Calculated properties

Formula  Space group  System  Functional  Remark  Result  experimental value
Rb2TlTiI6  P-1  -  r2SCAN+U+rVV10  -  E$_{hull}$ 24 meV atom⁻¹; D$_{calc}$ 4.59 g/cm³; spin-orbit-corrected formation energy per atom -1.151 eV/atom  -
K3Gd(PO4)2  P21/m  -  r²SCAN  -  specific heat at constant volume at 298 K 0.545 J/g·K  -
RaGd$_{2}$CoO$_{5}$  Immm  -  HSE06  -  theoretical bandgap 3.5 eV  -
Na$_{2}$Mn$_{3}$Cl$_{8}$  R$\bar{3}$m  -  r2SCAN+U  -  E$_{hull}$ 1 meV atom⁻¹; D$_{calc}$ 2.61 g/cm³  -
AgMg$_{2}$NiFe$_{2}$O$_{4}$(BO$_{3}$)$_{2}$  Pbam  -  r2SCAN+U  -  D$_{calc}$ 4.73 g/cm³; formation energy with respect to competing phases 43 meV atom⁻¹  -
FeTe2O5Br  P21/c  -  PBE+D3  D3 may have made this false  mean atomic volume 17 Å³/atom  volume = 16.67 Å³/atom (291 K, diffraction)
YMnTeO$_{6}$  C2/c  temp. 300 K  r2SCAN+U  -  cutoff frequency for 50% of the phonon heat transport in 100 nm grains 89 cm-1; cutoff frequency for 90% of the phonon heat transport in 100 nm grains 230 cm-1  -
mercury(II) cyanamide  R$\bar{3}$m  -  PBEsol  -  bulk modulus K 89 GPa  -
gamma-TiAl  P4/mmm  +1% uniaxial strain along [001]  HSE06  -  electronic density of states near the Fermi level (within about 0.2 eV) 0.551 states/eV per atom; average Fermi velocity 5.428 10⁵ m/s; E$_{strain}$ 0.969 meV atom⁻¹; stress along the uniaxial loading direction (positive for tension) 1.859 GPa  -
Sr$_{3}$GaIrO$_{7}$  Cm  -  HSE06  -  theoretical energy gap for one spin direction 1.44 eV  -
PdPtSn$_{2}$S$_{8}$  P$\bar{1}$  biaxial ε$_{∥}$ = +1.2%, (100) plane  HSE06+D3(BJ)  -  mean atomic volume 20 Å³/atom  -
non-crystalline Si$_{0.5}$Ca$_{0.27}$B$_{0.14}$Y$_{0.09}$O$_{0.824}$N$_{0.527}$  -  -  r2SCAN+rVV10  a learned potential made the glass  dielectric constant (electronic part) 3.23; static dielectric constant ε$_{0}$ 9.83  -
BaRuB  P4/nmm  -  vdW-DF3-opt2  -  mean atomic volume 25 Å³/atom  -
Hf$_{3}$ZnN  Cmcm  (011) surface  r2SCAN+rVV10  -  γ$_{surf}$ 2.4 J/m2  -
La$_{2}$Rh$_{4}$PtSb$_{3}$  P$\bar{4}$m2  -  r²SCAN  -  interband part of Im ε(ω) at a photon energy of 0.5 eV 67; interband part of Im ε(ω) at a photon energy of 0.75 eV 45; interband part of Im ε(ω) at a photon energy of 1 eV 31; interband part of Im ε(ω) at a photon energy of 1.25 eV 27; interband part of Im ε(ω) at a photon energy of 1.5 eV 21; interband part of Im ε(ω) at a photon energy of 2 eV 15  -
Mg$_{3}$NiIn  Pmma  -  r²SCAN  -  interband part of Im ε(ω) at a photon energy of 3 eV 11; interband part of Im ε(ω) at a photon energy of 5 eV 2.3  -